Computed values

* U2TaN3 (P63/mmc): DFT (r2SCAN) average volume per atom 13 A^3/atom
* GaBPSb (P3m1, #156), +4.5% isotropic strain within the (0001) plane: GW (G0W0@PBEsol) calculated smallest direct gap 0.780 eV
* CaOsO3 (Pnma): DFT (r2SCAN) (remark: the magnetic order is undecided) net magnetization 0.0 μB per atom
* ZrHfGeO6 (P3m1, #156): hybrid DFT (HSE06) calculated band gap E_g 3.3 eV
* WNbS2Se2 (Cm, #8), freestanding sheet, 1L nanosheet: DFT-PBEsol calculated band gap E_g 0.0 eV
* RhBiS (P213, #198): hybrid DFT (HSE06) calculated band gap E_g 0.9 eV
* AlAgRuTi (I-4m2, #119): PET-OMat-S (machine-learned potential) elastic stiffness constant C44 58.55 GPa, Poisson's ratio (Voigt–Reuss–Hill average) 0.412
* Co3MnSc2 (R-3m, #166): DFT-PBE net magnetization 0.5 μB per atom
* TiInCl3 (Pnma, #62): r2SCAN+rVV10 crystal density 3.60 g/cc, ΔE vs. competing phases 80 meV atom⁻¹, E_coh 3.81 eV/atom
* AlTi2C MAX phase (P63/mmc, #194): PBEsol, Reuss's bound at 300 K PBEsol-calculated K_Reuss at 300 K 140.3 GPa [expt.: bulk modulus = 144 GPa (MAX phase)]
* Tl2TiBr6 (P21/c): hybrid DFT (HSE06) calculated direct band gap 2.38 eV
* MoZrP4 (Cm, #8): DFT (r2SCAN) crystal density 5.25 g/cc, ΔE vs. competing phases 127 meV atom⁻¹, E_coh 4.84 eV/atom, electronic DOS g(E_F) 0.03 per eV per atom
* GaBi4B11S24 (P1, #1): hybrid DFT (HSE06) calculated direct band gap 3.17 eV, calculated SOC-corrected band gap 2.64 eV
* Pb2Rh3K (P6/mmm, #191): DFT (r2SCAN) crystal density 9.74 g/cc, ΔE vs. competing phases 176 meV atom⁻¹, E_coh 3.80 eV/atom, electronic DOS g(E_F) 0.66 per eV per atom
* FeMnF6 (C2/c, #15): r2SCAN+U maximum atomic magnetic moment μ_max 4.07 μ_B, saturation magnetization 0.00 T
* β-Sn (I41/amd): DFT (r2SCAN) average volume per atom 28 A^3/atom [expt.: volume = 27.05 Å³/atom (diffraction)]